DFT results

PBEsol predicts that TiPd<sub>2</sub> in I4/mmm has a mean energy of a set of vacancies of 1.70 eV.
an estimate of Ce³⁺'s light (PBEsol ΔSCF and a learned potential's force constants) predicts that Li<sub>10</sub>BaLa<sub>4</sub>Al<sub>4</sub>SiO<sub>20</sub> in Cm has an estimated Stokes shift of Ce³⁺ of 0.21 eV and an estimated width of each of Ce³⁺'s two emission bands at 300 K of 189 meV.
r²SCAN+rVV10 gives In<sub>7</sub>TaSe<sub>20</sub> in P1 a net moment of 0.0 μB/atom.
r2SCAN predicts that Ta<sub>5</sub>Mo<sub>4</sub>Ni in P4/mmm has an electrons per atom (filled shells, Ta 5d) of 3.9, a band centre from the Fermi level (filled shells, Ta 5d) of -2.30 eV, an electrons per atom (filled shells, Mo 4d) of 5.3, a band centre from the Fermi level (filled shells, Mo 4d) of -2.11 eV, an electrons per atom (filled shells, Ni 3d) of 8.7 and a band centre from the Fermi level (filled shells, Ni 3d) of -2.59 eV.
HSE06 predicts that Sr<sub>3</sub>Lu<sub>4</sub>O<sub>9</sub> in R32 (at the lattice parameters of Ba<sub>3</sub>Lu<sub>4</sub>O<sub>9</sub>) has a calculated band gap of 4.5 eV.
PBEsol gives HfV<sub>2</sub>In in P4/mmm (at the lattice parameters of HfZr<sub>2</sub>In) a calculated band gap of 0.0 eV.
r²SCAN+rVV10 predicts that Bi2ZrS5 in Cmcm has an energy above hull of 120 meV/atom, a cohesive energy of 4.14 eV/atom, a density of 4.93 g/cm³ and a formation energy with spin-orbit coupling of -0.752 eV/atom.
r²SCAN+rVV10 with HSE06 band edges predicts that cubic Na<sub>2</sub>Se(111)/cubic KMgH<sub>3</sub>(100) has a conduction offset (film less substrate) of -0.40 eV.
r²SCAN+rVV10 gives AgCd<sub>2</sub>InS<sub>4</sub> in I-42m an energy of formation of -0.7 eV/atom.
MACE-MPA-0 (machine-learned potential) gives InAl3N2As2 in R3m an energy of formation of -0.4 eV/atom.
r²SCAN, for the best-conducting or the mean polarisation gives RhCu<sub>2</sub>Ga<sub>7</sub> in P4/mnc (remark: above a zero of ε1 at 1.90 eV that is too damped to count) an energy of the lowest plasmon for the best-conducting or the mean polarisation of 14.83 eV.
r2SCAN gives La<sub>4</sub>Pd<sub>9</sub>Al<sub>24</sub> in P-1 a resistivity times mean free path along worst axis of 69.9 ×10⁻¹⁶ Ω m².
MVS gives Al<sub>2</sub>Te<sub>5</sub> in I4/m a calculated smallest direct gap of 2.118 eV.
r2SCAN gives TaNbRhAu in P4mm a resistivity times mean free path along worst axis of 23.6 ×10⁻¹⁶ Ω m².
r²SCAN+rVV10 with HSE06 band edges predicts that interstitial H in Cd2ZnTe3 in Cc (in the growth that favours it most) has a formation energy with Fermi level in mid gap of 2.04 eV.
r2SCAN predicts that Mg<sub>2</sub>NbPd<sub>8</sub> in C2/m has a states at the Fermi level per eV per atom of its element (Nb 4d) of 1.55 and a states at the Fermi level per eV per atom of its element (Pd 4d) of 0.33.
r²SCAN+rVV10 predicts that the PdBi<sub>2</sub>–ML WSi<sub>2</sub>N<sub>4</sub> interface has a unrelaxed work of separation of 0.306 J/m², a spacing of 3.623 Å, a work function of the contact of 3.849 eV and a change of vacuum level on adding the sheet of -0.268 eV.
r²SCAN+rVV10 predicts that Ag<sub>2</sub>HgSnSe<sub>2</sub>S<sub>2</sub> in Fmm2 has a calculated band gap of 0.0 eV.
r²SCAN+rVV10 predicts that cubic PtAl(100) deposited on cubic AlP(100) has a shortest distance across of 2.32 Å.
r²SCAN+U predicts that LiCuF<sub>3</sub> in Cc has an energy above hull of 14 meV/atom and a density of 4.10 g/cm³.
r²SCAN+U predicts that Sr<sub>3</sub>Mn<sub>2</sub>O<sub>6</sub> in I4/mmm (T/K = 600) has a lattice thermal conductivity within one 100 nm grain (a) of 3.0 W/(m K), a lattice thermal conductivity within one 100 nm grain (b) of 3.0 W/(m K) and a lattice thermal conductivity within one 100 nm grain (c) of 1.7 W/(m K).
PBEsol gives the (101) surface of VIr3In2 in P4/mmm (8.4 Å film) a work function of 4.4 eV.
PBEsol predicts that TiMoPtNi in Pmmm has an energy of formation of -0.4 eV/atom.
HSE06 gives an O dopant on a P site (O<sub>P</sub>) in In<sub>4</sub>AsP<sub>3</sub> in P-43m a transition level above valence band (+1/0) of 1.08 eV, a transition level below conduction band (+1/0) of 0.06 eV, a transition level above valence band (0/-1) of 1.12 eV and a transition level below conduction band (0/-1) of 0.02 eV.
r2SCAN predicts that EuPdIn in Pnma has an elastic constant (C44) of 36.3 GPa, an elastic constant (C55) of 24.7 GPa and an elastic constant (C66) of 24.8 GPa.
r²SCAN+rVV10 gives RbGaBr<sub>3</sub> in P2<sub>1</sub>/c an electron mass (at 18° from the normal to the ab plane) of 1.4 m_e, an electron mass (along b) of 3.7 m_e and an electron mass (at 18° from a) of 9.8 m_e.
r2SCAN predicts that HfZrFe2 in P4/mmm has a nearest neighbours (Hf–Fe) of 2.73 Å and a nearest neighbours (Zr–Fe) of 2.74 Å.
r2SCAN gives Sc12HfAl3 in P4/mmm a states at Fermi level with spin-orbit coupling of 0.78 per eV per atom and a cohesive energy with spin-orbit coupling of 4.22 eV/atom.
r2SCAN gives Sr3Au4Zn2In2 in P-3m1 a daylight through a 10 nm film of 35 %, a width of hyperbolic range of 0.00 eV and a mean interband ε2 from 800 to 2500 nm of 29.
CHGNet 0.3.0 (machine-learned potential) predicts that Ba6InGaO10 in I-42m (-1.5% biaxial strain in the (001) plane) (remark: without LO-TO splitting) has a top optical phonon of 569 cm-1.
r2SCAN predicts that Ag8Cd15Al8IrO32 in I-4 has a shear modulus of 18 GPa and a Young's modulus of 51 GPa.
SevenNet-l3i5 (machine-learned potential) gives LuRu2B2 in I4/mmm (remark: doubtful: this method may have relaxed the cell to another structure than the given one) a lowest optical phonon at the zone centre (negative if imaginary) of 106.4 cm⁻¹.